## sternbergite (AgFe2S3) in Cmce
DFT (r2SCAN) results
phonon contribution to the entropy (T = 50 K): 29.4 J/(mol K)
phonon contribution to the entropy (T = 100 K): 71.4 J/(mol K)
phonon contribution to the entropy (T = 200 K): 142.2 J/(mol K)
phonon contribution to the entropy (T = 298 K): 193.8 J/(mol K)
phonon contribution to the entropy (T = 600 K): 292.8 J/(mol K)
phonon contribution to the entropy (T = 1000 K): 367.8 J/(mol K)

## La5Sn2Si (lanthanum tin silicide) in #55
DFT (r2SCAN) results
E_hull: 19 meV per atom
crystal binding energy relative to isolated atoms: 4.64 eV atom⁻¹
total density of states (TDOS) at EF: 0.54 per eV per atom
band value of the electronic specific heat coefficient: 10.16 mJ/(mol K²)
D_calc: 5.98 g/cc
formation energy E_f calculated with spin–orbit coupling (SOC): -0.791 eV atom⁻¹

## CuSbOTe in #57
DFT (r2SCAN) results
E_hull: 112 meV per atom
crystal binding energy relative to isolated atoms: 3.42 eV atom⁻¹
total density of states (TDOS) at EF: 0.04 per eV per atom
band value of the electronic specific heat coefficient: 0.36 mJ/(mol K²)
D_calc: 6.85 g/cc
formation energy E_f calculated with spin–orbit coupling (SOC): -0.516 eV atom⁻¹

## NbMnIrGa in F-43m
DFT (r2SCAN) results
E_hull: 121 meV per atom
crystal binding energy relative to isolated atoms: 5.29 eV atom⁻¹
total density of states (TDOS) at EF: 0.53 per eV per atom
band value of the electronic specific heat coefficient: 4.96 mJ/(mol K²)
D_calc: 11.35 g/cc
formation energy E_f calculated with spin–orbit coupling (SOC): -0.387 eV atom⁻¹

## CsCl-type CoSi in #221, under uniaxial strain of -1.6% in the [001] direction
PBEsol+DMFT results
Sommerfeld coefficient: 7.046 mJ/(mol K²)
experiment: CoSi (P213): Sommerfeld coefficient 1 mJ/(mol K²) (at a low temperature, from the heat capacity, on a single crystal)

## intermetallic CaAu2Zn10 in #69
DFT (r2SCAN) results
E_hull: 78 meV per atom
crystal binding energy relative to isolated atoms: 2.01 eV atom⁻¹
total density of states (TDOS) at EF: 0.33 per eV per atom
band value of the electronic specific heat coefficient: 10.0 mJ/(mol K²)
D_calc: 8.55 g/cc
formation energy E_f calculated with spin–orbit coupling (SOC): -0.199 eV atom⁻¹

## Ti2Nb3Al4 in C2/m
DFT (r2SCAN) results
E_hull: 39 meV per atom
crystal binding energy relative to isolated atoms: 5.15 eV atom⁻¹
total density of states (TDOS) at EF: 0.52 per eV per atom
band value of the electronic specific heat coefficient: 11.07 mJ/(mol K²)
D_calc: 5.36 g/cc

## Fr4NaCd3F12 (francium sodium cadmium fluoride) in #229
DFT (r2SCAN) results
E_hull: 0.0 meV per atom
total density of states (TDOS) at EF: 0.34 per eV per atom
band value of the electronic specific heat coefficient: 16.0 mJ/(mol K²)
D_calc: 6.67 g/cc
formation energy E_f calculated with spin–orbit coupling (SOC): -2.609 eV atom⁻¹